Q: What does DFT-r2SCAN give for Mg2AlB4O (R-3m)?
A: The ρ is 2.92 g/cm3, the cohesive energy Ec is 5.10 eV per atom and the DOS at the Fermi level is 0.139 per eV per atom.

Q: What does DFT-r2SCAN give for Sr(AsF6)2 (I-42d)?
A: The G-modulus is 1.8 GPa, the Young's modulus of elasticity is 4.9 GPa, the ν is 0.38, the ρ is 2.98 g/cm3, the inverse volume compressibility is 6.7 GPa and the elastic anisotropy (universal index) is 3.2.

Task: estimate the DFT-r2SCAN result for Sc4Rh5Cu (P4/mmm).
Answer: 3d orbital population per Sc atom (occupied states) 1.8, occupied Sc 3d band center relative to the Fermi level -2.45 eV, 4d orbital population per Rh atom (occupied states) 8.4, occupied Rh 4d band center relative to the Fermi level -2.54 eV, 3d orbital population per Cu atom (occupied states) 9.7 and occupied Cu 3d band center relative to the Fermi level -2.21 eV

Task: estimate the r2SCAN, from the Fermi surface result for TaCo2Al5 (I4/mmm).
Answer: average Drude plasma frequency 1.83 eV

Q: What does DFT-r2SCAN give for TiV3C2As2 (P3m1)?
A: The imaginary dielectric function ε2 (interband only) at 0.5 eV is 56, the imaginary dielectric function ε2 (interband only) at 0.75 eV is 45, the imaginary dielectric function ε2 (interband only) at 1 eV is 48, the imaginary dielectric function ε2 (interband only) at 1.25 eV is 41, the imaginary dielectric function ε2 (interband only) at 1.5 eV is 32 and the imaginary dielectric function ε2 (interband only) at 2 eV is 20.

Task: estimate the mBEEF result for the (110) surface plane of ScTi2Ru3 (P4/mmm) (8.7 Å thick film).
Answer: E_vac − EF 4.4 eV

Q: What does DFT-r2SCAN give for ScZr2Zn2 (P4/mbm)?
A: The shortest Zn–Zn distance is 2.60 Å, the nearest-neighbour bond length d(Zr–Zn) is 2.79 Å and the nearest-neighbour bond length d(Sc–Zn) is 3.00 Å.

Q: What does DFT-r2SCAN give for L12 ZrPt3?
A: The atomic volume is 16 Å³/atom.
Experiment gives ZrPt3 (Pm-3m) a volume of 15.88 Å³/atom (diffraction).

Task: estimate the r2SCAN with HSE06 band edges result for the point defect Re_Si in 3C-SiC.
Answer: no. of unpaired e⁻ (charge +3) 0.00, no. of unpaired e⁻ (charge +2) 1, no. of unpaired e⁻ (charge +1) 2 and no. of unpaired e⁻ (charge 0) 1

Q: What does r2SCAN+rVV10 give for non-crystalline Ge0.23Se0.46S0.31 (remark: a learned potential made the glass; its conductivities tend to be high)?
A: The κ_min (Cahill-Pohl, 300 K) is 0.25 W/m·K, the Cahill–Pohl κ_min(T → ∞) is 0.26 W/m·K, the vL is 2.15 km/s and the transverse sound velocity is 1.15 km/s.

Q: What does r2SCAN+rVV10 give for C4H6ClN3Zn (P21/c)?
A: The average volume of zinc atoms by Bader partitioning is 11.4 Å³, the average volume of carbon atoms by Bader partitioning is 8.5 Å³, the average volume of nitrogen atoms by Bader partitioning is 13.1 Å³, the average volume of hydrogen atoms by Bader partitioning is 6.3 Å³ and the average volume of chlorine atoms by Bader partitioning is 33.6 Å³.

Task: estimate the r2SCAN+SOC result for negative charge carriers (e⁻) in jeremejevite (Al6(BO3)5F3).
Answer: S (600 K, doping 1e+18 cm⁻³) -518 μV/K, S (600 K, doping 1e+19 cm⁻³) -322 μV/K and S (600 K, doping 1e+20 cm⁻³) -142 μV/K

Task: estimate the PBE0 result for the (Al_In + Mo_In) complex in bixbyite In2O3 (Ia-3).
Answer: (2+/3+) CTL above the VBM 2.05 eV and (1+/2+) CTL above the VBM 2.80 eV

Q: What does DFT-r2SCAN give for FeNi2Cu (I4/mmm)?
A: The atomic volume is 11 Å³/atom.

Task: estimate the DFT-r2SCAN result for CsTmO2 (R-3m).
Answer: mn* parallel to the (001) plane 0.37 m0 and c-axis electron effective mass 0.94 m0

Task: estimate the r2SCAN+rVV10 result for fcc palladium(111) covered by hexagonal tantalum diboride (0001), coincidence cell 2.
Answer: work of separation W_sep 5.55 J/m^2, minimum distance across the interface d_min 2.45 Å and CPD -0.430 eV

Q: What does DFT-r2SCAN give for Mg4In5Ga (P-1)?
A: The stiffness coefficient c45 is 0.3 GPa, the stiffness coefficient c46 is -0.8 GPa and the stiffness coefficient c56 is -3.2 GPa.

Task: estimate the r2SCAN shifted to the HSE06 gap+SOC result for Ba2IBrF2 (P4mm).
Answer: refractive index in the long-wavelength limit 1.83, high-frequency dielectric constant ε∞ 3.36, 589 nm refractive index 1.87, long-wavelength birefringence 0.020, optical birefringence at 589 nm 0.022 and constringence 35

Q: What does DFT-HSE06 give for the point defect Sr_Ag in Rb2Ag4S3 (C2/m) (crystallographic site 4i, (x, y, z) = (0.48, 0, 0.87))?
A: The (0/1+) CTL above the VBM is 0.92 eV and the (0/1+) CTL below the CBM is 0.02 eV.

Q: What does DFT-HSE06 give for Rb3TbY2S6 (C2/m) (remark: 4f levels left out)?
A: The calculated energy gap is 3.2 eV.

Task: estimate the DFT-r2SCAN result for Ti2NbZnN (P4/mmm).
Answer: atomic volume 14 Å³/atom

Q: What does r2SCAN+SOC give for hole transport in CaAgSb (Pnma) (remark: The undoped crystal's own electrons and holes change the coefficient by 10 μV/K or more up to 10¹⁸ per cm³ at 300 K, up to 10¹⁹ at 600 K and up to 10¹⁹ at 900 K, and the second set's often at heavier doping and lower temperature too. Those values hang on the gap, and on giving electrons and holes the same relaxation time. r2SCAN usually makes a gap too narrow. HSE06 gives these bands a gap of 0.33 eV)?
A: The maximum PF/τ at 300 K is 2.0 ×10¹⁰ W/(m K² s), the maximum PF/τ at 600 K is 6.7 ×10¹⁰ W/(m K² s) and the maximum PF/τ at 900 K is 14 ×10¹⁰ W/(m K² s).

Q: What does DFT-HSE06 give for Sc on Hf's site next to Sr on Hf's site in HfO2 (Pca21) (remark: the host may rearrange around Sc_Hf–Sr_Hf(+2); the host may rearrange around Sc_Hf–Sr_Hf(+1))?
A: The (1+/2+) CTL above the VBM is 0.37 eV and the (1+/2+) CTL below the CBM is 5.71 eV.

Task: estimate the DFT-r2SCAN result for ScMgB (R-3m).
Answer: position of the reflectivity dip 730 nm and minimum reflectance of the dip 57 %